We ran r²SCAN on ordered Mg0.5Cd0.5Te [I-42d] and found that its lattice constant a is 6.505 Å, its lattice constant c is 13.04 Å, its density is 4.717 g/cm³ and its mean distance to the nearest neighbour is 2.807 Å.
When SrHg4As2 [R-3m] (uniaxial strain ∥ [11-20]: -0.8%) is calculated with r²SCAN, the lattice constant a is 5.040 Å, the lattice constant c is 24.54 Å, the density is 9.666 g/cm³, the mean distance to the nearest neighbour is 2.928 Å, the shortest distance from As to its first shell of neighbours is 2.834 Å and the longest distance from As to its first shell of neighbours is 3.612 Å.
When Co2CaP2 [P3221] is calculated with HSE06, the lattice constant a is 6.282 Å and the lattice constant c is 6.518 Å.
When Hf6C [P-31m] is calculated with r²SCAN, the lattice constant a is 5.598 Å and the lattice constant c is 5.200 Å.
When InTlCaBr4 [Cm] is calculated with r²SCAN, the lattice constant a is 14.07 Å, the lattice constant b is 4.273 Å, the lattice constant c is 9.262 Å, the density is 4.558 g/cm³, the mean distance to the nearest neighbour is 2.976 Å and the β of the conventional cell is 117.4 °.
We ran r²SCAN on Hf2Ni3CuGa2 [P3m1] (+0.75% uniaxial strain along [0001]) and found that its lattice constant a is 4.063 Å, its lattice constant c is 8.017 Å, its density is 10.67 g/cm³, its mean distance to the nearest neighbour is 2.491 Å, its shortest distance from Ni to its first shell of neighbours is 2.403 Å and its longest distance from Ni to its first shell of neighbours is 2.732 Å.
We ran r²SCAN on PbSnBe2Sb4 [I-4] and found that its lattice constant a is 6.120 Å, its lattice constant c is 12.31 Å, its density is 5.984 g/cm³ and its mean distance to the nearest neighbour is 2.568 Å.
We ran rev-vdW-DF2 on H2HgF4 [C2/m] and found that its lattice constant a is 9.712 Å, its lattice constant b is 4.493 Å, its lattice constant c is 3.883 Å, its density is 5.461 g/cm³, its mean distance to the nearest neighbour is 1.276 Å and its β of the conventional cell is 91.33 °.
We ran r²SCAN on Pd2ScSb [Fm-3m] and found that its lattice constant a is 6.568 Å, its density is 8.898 g/cm³, its mean distance to the nearest neighbour is 2.844 Å and its shortest distance from Pd to another atom is 2.844 Å.
When Co2Fe2Mo [P-1] is calculated with r²SCAN, the lattice constant a is 2.883 Å, the lattice constant b is 4.810 Å, the lattice constant c is 4.849 Å, the density is 8.823 g/cm³, the mean distance to the nearest neighbour is 2.473 Å and the mean distance from Fe to its 14 nearest neighbours is 2.680 Å.
We ran revPBE on Er2Ba3P4S16 [Pbcn] and found that its lattice constant a is 19.794 Å, its lattice constant b is 10.586 Å and its lattice constant c is 12.931 Å. Experimentally, it has a = 19.078, b = 10.241, c = 12.568 Å (293 K, diffraction, on the paper's own axes).
When Al2BaO4 [Ama2] (under biaxial strain of +1% in the (001) plane) is calculated with r²SCAN, the lattice constant a is 8.896 Å, the lattice constant b is 9.215 Å, the lattice constant c is 5.130 Å, the density is 4.032 g/cm³, the mean distance to the nearest neighbour is 1.903 Å and the shortest distance from O to its first shell of neighbours is 1.755 Å. Experiment gives unstrained Al2BaO4 (P63) a density of 3.99 g/cm³.
When the point defect P_Se (site 1 of 3) in Mo3WSe6Te2 [Cm] (1 out of 12) is calculated with r2SCAN+rVV10, the lattice constant a is 6.733 Å, the lattice constant b is 26.46 Å, the lattice constant c is 3.367 Å, the mean distance from the doped site to its 3 nearest neighbours is 2.408 Å and the change in volume per atom is -1.380 %.
We ran r²SCAN on CaF2-type CoSi2 (uniaxial strain ∥ [111]: -3%) and found that its lattice constant a is 5.292 Å, its density is 5.164 g/cm³, its mean distance to the nearest neighbour is 2.267 Å, its shortest distance from Si to its first shell of neighbours is 2.267 Å, its longest distance from Si to its first shell of neighbours is 2.300 Å and its mean transverse strain is 0.832 %. In the lab, unstrained CoSi2 (Fm-3m) shows a density of 4.9 g/cm³ (300 K). In the lab, unstrained CoSi2 (cubic, Fm-3m) shows a = 5.365 Å.
We ran r²SCAN on GaIn5P4As2 [P-4m2] and found that its lattice constant a is 4.163 Å and its lattice constant c is 17.76 Å.
When GaAlIn2S4 [Cm] (under biaxial strain of +0.5% in the (010) plane) is calculated with r²SCAN, the lattice constant a is 11.04 Å, the lattice constant b is 6.863 Å, the lattice constant c is 6.139 Å, the density is 3.898 g/cm³, the mean distance to the nearest neighbour is 2.400 Å and the shortest distance from S to its first shell of neighbours is 2.228 Å.